Within r²SCAN, La5Sc4Si4 (space group I4/m) is found to have a states at the Fermi level of 0.52 per eV per atom. Positive charge carriers (holes) in AlSr3As3 (space group Cmce) was studied in r2SCAN with spin–orbit coupling (remark: The undoped crystal's own electrons and holes change the coefficient by 10 μV/K or more up to 10¹⁸ per cm³ at 900 K, and the second set's often at heavier doping and lower temperature too. Those values hang on the gap, and on giving electrons and holes the same relaxation time. r2SCAN usually makes a gap too narrow. HSE06 gives these bands a gap of 1.52 eV), where its highest power factor over relaxation time (300 K) equals 6.2 ×10¹⁰ W/(m K² s), its highest power factor over relaxation time (600 K) equals 15 ×10¹⁰ W/(m K² s) and its highest power factor over relaxation time (900 K) equals 20 ×10¹⁰ W/(m K² s). Within r²SCAN, M-Nb2O5 (space group I4/mmm) is found to have a volume of 14.2 Å³ per atom. As measured, it has a volume of 14.29 Å³/atom (diffraction). Within r²SCAN, the LaPt5/gallium nitride (10-10) interface is found to have an interface energy of 1.09 J/m². Within r²SCAN, Ni11HfP (space group C2/m) is found to have a plasma frequency of 3.15 eV, a rms Fermi velocity of 2.04 ×10⁵ m/s, a resistivity times mean free path of 12.7 ×10⁻¹⁶ Ω m², a lowest plasma frequency of 2.69 eV, a highest plasma frequency of 3.47 eV and a resistivity times mean free path along best axis of 10.2 ×10⁻¹⁶ Ω m². AgCu4Sb (space group F-43m) was studied in r²SCAN, where its colour CIELAB (L*) equals 85, its colour CIELAB (a*) equals 1, its colour CIELAB (b*) equals 11 and its colour CIELAB (C*) equals 11. Within r2SCAN with spin–orbit coupling, Ta2PtSe7 (space group C2/m) (remark: The undoped crystal's own electrons and holes change the coefficient by 10 μV/K or more up to 10²⁰ per cm³ at 300 K, up to 10²¹ at 600 K and up to 10²¹ at 900 K, and the second set's often at heavier doping and lower temperature too. Those values, of which some even have their sign reversed, hang on the overlap, and on giving electrons and holes the same relaxation time. r2SCAN can close a real gap. HSE06 gives these bands no gap) is found to have a undoped Seebeck coefficient (third, 300 K) of 1 μV/K, a undoped Seebeck coefficient (third, 600 K) of 11 μV/K and a undoped Seebeck coefficient (third, 900 K) of 41 μV/K. Ir2Sm3Si2 (space group Cmcm) was studied in r²SCAN (remark: 4f levels left out), where its calculated band gap with spin-orbit coupling equals 0.00 eV. TiU3Sb5 (space group P63/mcm) was studied in r2SCAN+rVV10, where its nearest neighbours (Ti–Sb) equals 2.85 Å, its nearest neighbours (Sb–Sb) equals 3.07 Å and its nearest neighbours (U–Sb) equals 3.15 Å. Within PBEsol+DMFT, KRhTe2 (space group R-3m) is found to have a largest lasting moment of a d shell in the paramagnet of 0.012 μB and a largest instantaneous moment of a d shell of 1.129 μB. TiIrZn (space group Cmcm) was studied in r²SCAN, where its elastic constant (C11) equals 332 GPa, its elastic constant (C12) equals 148 GPa, its elastic constant (C13) equals 148 GPa, its elastic constant (C22) equals 216 GPa, its elastic constant (C23) equals 137 GPa and its elastic constant (C33) equals 301 GPa. Within full matrix elements in PBEsol, on HSE06's bands, B3 beryllium monosulfide is found to have a hole mobility from full matrix elements of 190 cm²/(V s).